DFT results

At the r²SCAN+rVV10 and r²SCAN level, SnP₂S₆ (space group No. 146) shows a centre wavenumber of the strongest Raman band of 262 cm^-1, an area percentage of the strongest Raman peak of 63, a scattering efficiency of the strongest Raman line of 5300 ×10⁻⁹ per cm per sr, a Raman efficiency (total) of 8300 ×10⁻⁹ per cm per sr and a Tr(ε∞)/3 of 6.22. Measurements on it find an electronic permittivity of 4.551 (single crystal, along c, constant term A).
At the DFT (r2SCAN) level, γ-Y₂Si₂O₇ (space group No. 14) shows a centre wavenumber of the strongest Raman band of 405 cm^-1, an area percentage of the strongest Raman peak of 15, a scattering efficiency of the strongest Raman line of 17 ×10⁻⁹ per cm per sr, a Raman efficiency (total) of 110 ×10⁻⁹ per cm per sr and a Tr(ε∞)/3 of 3.09.